## N₆Sc₅Y [C2/m], V_Y center
r2SCAN with HSE06 band edges results
zero-phonon transition energy for hole capture by the q = +2 defect: 0.56 eV
Franck-Condon shift d_FC for capture of a hole by a center of charge +2: 0.85 eV
⟨ħω⟩ (h⁺ capture, initial q = +2): 43 meV
Huang–Rhys factor S (lower bound, hole capture, q = +2): 19.7
classical barrier ΔE_b for non-radiative hole capture in the +2 charge state: 0.02 eV

## a-ZrHfAlOx (Zr:Hf:Al = 83:10:7)
r2SCAN with HSE06's shift results
remark: a learned potential made the glass
computed Tauc gap energy E_T: 5.086 eV
refractive index n at λ = 633 nm: 2.157

## S₃TaTl [Pnma]
HSE06 hybrid DFT results
computed smallest direct gap: 1.12 eV
computed band gap with SOC: 1.10 eV
experimental value: band gap = 0.78 eV (chain structure of edge-sharing double octahedra, powder, optical measurement), optical gap = 0.78 eV (at an unstated temperature)

## RbCrSnSe4 [P1]
r2SCAN meta-GGA results
unit cell dimension a: 3.849 Å
cell length b: 6.534 Å
c: 8.548 Å
volumetric mass density: 4.588 g cm⁻³
average nearest-neighbor distance: 2.713 Å

## 3R-zirconium(II) chloride
HSE06 hybrid DFT results
computed VBM–CBM gap: 1.46 eV

## Fe₈TaTi₃ [R3m]
r2SCAN meta-GGA results
per-atom electron population of the occupied Ti(3d) states: 2.9
Ti 3d-band center vs. E_F (occupied states): -2.12 eV
per-atom electron population of the occupied Ta(5d) states: 4.1
Ta 5d-band center vs. E_F (occupied states): -2.72 eV
per-atom electron population of the occupied Fe(3d) states: 6.8
Fe 3d-band center vs. E_F (occupied states): -2.73 eV

## Al₂CrIr₂MnTi₂ [P4̄m2]
r2SCAN + spin-orbit coupling results
Ti orbital moment for magnetization along the b axis: 0.006 μB

## ordered In₀.₄Ga₀.₆Sb [R3m]
DFT (PBEsol) results
mean atomic volume: 31.0 Å³/atom

## Cu₅Ge₂Ni [Pbam]
r2SCAN meta-GGA results
per-atom electron population of the occupied Ge(4p) states: 3.3
Ge 4p-band center vs. E_F (occupied states): -4.42 eV

## Mg2Cd2ZnSe5 [I-4m2]
DFT (PBEsol) results
lowest Γ-point phonon frequency excluding acoustic modes (imaginary reported as negative): 36.40 cm-1

## CdTe/Cd0.8125Mg0.1875Te on CdTe(110)
HSE06 + spin-orbit coupling results
conduction band offset ΔE_c (positive if lower in CdTe): 0.164 eV
valence band offset ΔE_v (positive if lower in Cd₀.₈₁₂₅Mg₀.₁₈₇₅Te): 0.120 eV
computed band gap E_g of CdTe: 1.266 eV
computed band gap E_g of Cd₀.₈₁₂₅Mg₀.₁₈₇₅Te: 1.551 eV

## cubic gallium monoarsenide, C_As–Mg_Ga center
r2SCAN meta-GGA results
minimum energy found with respect to the nearest pair for charge -2 and defect–defect distance 4.7 Å: 0.16 eV

## AgIrY₄ [F4̄3m]
r2SCAN meta-GGA results
spectral reflectance R(λ) at 450 nm: 60 %
spectral reflectance R(λ) at 550 nm: 55 %
spectral reflectance R(λ) at 633 nm: 51 %
spectral reflectance R(λ) at 650 nm: 51 %

## Ca₅MgSe₆ [C2/m], n-type conduction
HSE06 + spin-orbit coupling results
600 K Seebeck coefficient when doped to 1e+18 carriers per cubic centimeter: -579 uV/K
600 K Seebeck coefficient when doped to 1e+19 carriers per cubic centimeter: -382 uV/K
600 K Seebeck coefficient when doped to 1e+20 carriers per cubic centimeter: -193 uV/K
600 K Seebeck coefficient when doped to 1e+21 carriers per cubic centimeter: -53 uV/K

## S₂TaV₅ [Immm]
r2SCAN meta-GGA results
single-crystal elastic constant C11: 287 GPa
single-crystal elastic constant C12: 117 GPa
single-crystal elastic constant C13: 71.0 GPa
single-crystal elastic constant C22: 348 GPa
single-crystal elastic constant C23: 129 GPa
single-crystal elastic constant C33: 252 GPa

## Mg₂PdPt₉ [P4/mmm]
r2SCAN meta-GGA results
bulk elastic modulus: 221 GPa

## F₉Mn₂PbRb₃ [P3̄m1]
HSE06 hybrid DFT results
computed smallest direct gap: 5.22 eV
computed band gap with SOC: 4.45 eV

## GaRe₃ [Fm3̄m]
HISS results
VRH Poisson's ratio: 0.357
longitudinal sound velocity v_l (polycrystalline): 5.215 km s⁻¹
aggregate shear-wave velocity V_S: 2.459 km s⁻¹
elastic Debye temperature θ_D: 339.9 K

## Na₄O₅U [I4/m]
r2SCAN meta-GGA results
average Bader charge of Na: 0.87 e
average Bader charge of U: 2.89 e
average Bader charge of O: -1.27 e

## scandium monoselenide (ScSe) [P6₃/mmc]
r2SCAN meta-GGA results
volumetric mass density: 5.04 g cm⁻³
energy relative to competing phases: -49 meV atom⁻¹
electronic density of states at the Fermi level N(E_F): 0.44 per eV per atom

## Ir₅Nb₂Rh [Pbam]
r2SCAN meta-GGA results
Fermi-level DOS including spin-orbit effects: 0.33 per eV per atom
cohesive energy including spin-orbit coupling: 6.90 eV/atom

## MgCdS2 [C2/m]
r2SCAN meta-GGA results
computed rate of change of the minimum vertical gap with the natural logarithm of volume: -1.97 eV
bulk modulus: 62.8 GPa

## C4N5Se3 [P-1]
r2SCAN+D3(BJ) results
distance from C to its farthest first-shell neighbor: 1.464 Å

## Ag3O4 [P21/c]
r2SCAN meta-GGA results
remark: metallic, and in good metals electrons carry most of the heat
ratio of bulk modulus to shear modulus: 2.71
v_l: 4.13 km s⁻¹
shear-wave speed c_s: 2.05 km s⁻¹
Debye sound velocity v_D: 2.30 km s⁻¹
Debye temp.: 291 K
amorphous limit of the lattice thermal conductivity: 0.83 W/(m·K)

## La3N2 [P-3m1]
r2SCAN+rVV10 results
net spin moment: 0.14 μB/atom

## monoclinic TaTe₂(201̄)/monoclinic Ta₂O₅(100) junction
r2SCAN+rVV10 results
closest atomic contact across the interface: 3.19 Å
dipole-induced potential shift at the interface: -0.147 eV

## perovskite erbium orthochromite
r2SCAN+U results
√⟨u_a²⟩ of Er at 298 K: 0.057 Å
√⟨u_b²⟩ of Er at 298 K: 0.065 Å
root mean square atomic displacement (Er, ∥ c, 298 K): 0.063 Å
√⟨u_a²⟩ of Cr at 298 K: 0.052 Å
√⟨u_b²⟩ of Cr at 298 K: 0.052 Å
root mean square atomic displacement (Cr, ∥ c, 298 K): 0.053 Å

## Ni₂PdRh [I4/mmm]
r2SCAN meta-GGA results
per-atom electron population of the occupied Ni(3d) states: 8.7
Ni 3d-band center vs. E_F (occupied states): -2.12 eV
per-atom electron population of the occupied Rh(4d) states: 8.3
Rh 4d-band center vs. E_F (occupied states): -2.74 eV
per-atom electron population of the occupied Pd(4d) states: 9.3
Pd 4d-band center vs. E_F (occupied states): -3.47 eV

## Os12GeSi11 [P3]
r2SCAN meta-GGA results
net spin moment: 0.00 μB/atom

## F₅RhZn [C2/c], Hᵢ center, defect formation energy minimized over growth conditions
r2SCAN with HSE06 band edges results
defect formation energy at the valence band maximum (q = +1): -0.96 eV
defect formation energy at the valence band maximum (q = 0): 1.05 eV
defect formation energy at the valence band maximum (q = -1): 4.07 eV

## AuScSnS3 [Cmcm]
r2SCAN meta-GGA results
minimum gold–sulfur bond distance d_min: 2.34 Å
minimum scandium–sulfur bond distance d_min: 2.60 Å
minimum tin–sulfur bond distance d_min: 2.67 Å

## tetragonal pentaerythritol (C₅H₁₂O₄), external pressure of 2 GPa
r2SCAN+D3(BJ) results
mean atomic volume: 6.7 Å³/atom
experimental value: C5H12O4 (I-4) at ambient pressure: volume = 7.49 Å³/atom (15 K, diffraction)